[r2SCAN meta-GGA] Pb₇Sn₃ (space group #12), +1% (001) biaxial strain (remark: without LO-TO splitting): highest optical phonon frequency at Γ = 75 cm^-1
[HISS] Pb₂CaMoO₆ (space group #12) (remark: without LO-TO splitting): highest optical phonon frequency at Γ = 832 cm^-1
[HSE12] ScWV4 (space group F-43m) (remark: without LO-TO splitting): highest optical phonon frequency at Γ = 265 cm^-1
[r²SCAN+rVV10] PtS2 (space group R-3m) (remark: without LO-TO splitting): highest optical phonon frequency at Γ = 344 cm^-1; vs measured: PtS2 (P-3m1): highest zone-centre phonon 343 cm⁻¹ (film, Raman)
[r2SCAN meta-GGA] KCoTe₂ (space group #160), at the lattice parameters of KCoSe₂ (remark: without LO-TO splitting): highest optical phonon frequency at Γ = 296 cm^-1
[r2SCAN meta-GGA] La₂Zr₂O₇ (space group #36) (remark: without LO-TO splitting): highest optical phonon frequency at Γ = 763 cm^-1
[GGA-PBEsol] Sn₂GePb₅ (space group #35), +1% (001) biaxial strain (remark: without LO-TO splitting): highest optical phonon frequency at Γ = 183 cm^-1
[GGA-PBEsol] Sc₂SnSiO₇ (space group #8), at the lattice parameters of Sc₂SnGeO₇ (remark: without LO-TO splitting): highest optical phonon frequency at Γ = 1013 cm^-1
[r²SCAN+D3(BJ)] P3S3O2 (space group I4/mmm) (remark: doubtful: differences from other cells or methods may come from unequal k-meshes, smearings or other settings; without LO-TO splitting): highest optical phonon frequency at Γ = 578 cm^-1
[r2SCAN meta-GGA] ScAlF6 (space group Fm-3m) (remark: has imaginary modes; without LO-TO splitting): highest optical phonon frequency at Γ = 686 cm^-1
[r²SCAN+U] Ni₂NbBO₆ (space group #62) (remark: without LO-TO splitting): highest optical phonon frequency at Γ = 1024 cm^-1
[r2SCAN meta-GGA] AgTaO3 (space group R-3) (remark: without LO-TO splitting): highest optical phonon frequency at Γ = 774 cm^-1
[PET-OMAD-S (machine-learned potential)] In4Ga2N3As3 (space group P3m1) (remark: without LO-TO splitting): highest optical phonon frequency at Γ = 574 cm^-1
[r²SCAN+U] MnSnSb₂O₈ (space group #65) (remark: without LO-TO splitting): highest optical phonon frequency at Γ = 758 cm^-1
[GGA-PBEsol] BaPt₃Ge₂ (space group #191) (remark: without LO-TO splitting): highest optical phonon frequency at Γ = 214 cm^-1
[GGA-PBEsol] K₂AlH₅ (space group #123) (remark: without LO-TO splitting): highest optical phonon frequency at Γ = 1504 cm^-1
[rVV10] 3R-MoS₂ (space group #160), ε_[11̄00] = +1%, uniaxial (remark: without LO-TO splitting): highest optical phonon frequency at Γ = 439 cm^-1; vs measured: unstrained MoS2 (P63/mmc): highest zone-centre phonon 470 cm⁻¹ (300 K, infrared reflectivity)
[AM05+U] Cs₂SrZnBr₆ (space group #225) (remark: without LO-TO splitting): highest optical phonon frequency at Γ = 169 cm^-1
[r²SCAN+rVV10] Sc3CrO6 (space group R-3) (remark: without LO-TO splitting): highest optical phonon frequency at Γ = 703 cm^-1
[PBEsol+D3] NaSrSb (space group #216) (remark: without LO-TO splitting): highest optical phonon frequency at Γ = 147 cm^-1
[r2SCAN meta-GGA] Ru₂RhAl₃ (space group #123) (remark: without LO-TO splitting): highest optical phonon frequency at Γ = 375 cm^-1
[rVV10] Sr₂TeI₂ (space group #166) (remark: without LO-TO splitting): highest optical phonon frequency at Γ = 150 cm^-1
[GGA-PBEsol] rutile-type IrO₂, strained +3.38% in shear between [100] and [001] (remark: without LO-TO splitting): highest optical phonon frequency at Γ = 753 cm^-1; vs measured: unstrained IrO2 (rutile, P42/mnm): highest zone-centre phonon 752 cm⁻¹ (A1g, highest of Raman-active modes only, Raman scattering)
[r2SCAN meta-GGA] Lu₂(CN₂)₃ (space group #155) (remark: without LO-TO splitting): highest optical phonon frequency at Γ = 2090 cm^-1; vs measured: Lu2(CN2)3 (R-3c): highest zone-centre phonon 2080 cm⁻¹ (infrared)